First-principles data

[r2SCAN+rVV10] WB(112) (α-MoB structure)–Au(001) interface: work of separation = 2.70 J/m^2, metal–substrate work of adhesion W_a (not exceeding 2σ_metal) = 2.70 J/m^2, wetting angle θ = 20 °, interlayer distance at the interface = 1.91 Å
[r2SCAN] Ba2Au4AlSn3 [P-4m2]: Ba 5d projected DOS at the Fermi level (states/eV per Ba atom) = 0.50, Au 5d projected DOS at the Fermi level (states/eV per Au atom) = 0.10, Al 3p projected DOS at the Fermi level (states/eV per Al atom) = 0.49, Sn 5s projected DOS at the Fermi level (states/eV per Sn atom) = 0.049, Sn 5p projected DOS at the Fermi level (states/eV per Sn atom) = 0.50
[r2SCAN] YScO2 [R-3m]: G = 57.3 GPa, modulus of elasticity = 149 GPa, Poisson's ratio = 0.30, calculated density = 4.12 g/cm3, inverse volume compressibility = 120 GPa, universal anisotropic index = 0.40
[r2SCAN] SrAgxCu1−xAs (x = 0.5) [P63/mmc, #194], configurationally random alloy: E_mix = 6.1 meV atom⁻¹, regular solution parameter Ω = 0.073 eV per shared site, calculated density = 5.81 g/cm3, excess volume over the linear Vegard interpolation between end members = 0.3 %
[LAK] half-Heusler MgCuSb [F-43m]: atomic volume = 20.4 Å^3/atom; vs expt.: volume 19.55 Å³/atom (diffraction)
[r2SCAN+rVV10 shifted to the HSE06 gap] Ag1 As2 Cu1 K4 [C2/m, #12]: refractive index along the b axis at 589 nm = 2.58, index of refraction for 589 nm light polarized perpendicular to the bc-plane = 3.13, refractive index at 589 nm for light polarized along c = 3.43
[optB86b-vdW] Cu5 Ge1 [R32, #155]: magnetic moment per atom = 0.00 μB/atom
[r2SCAN] RbB6 [Pm-3m], (100) surface: workfunction = 1.52 eV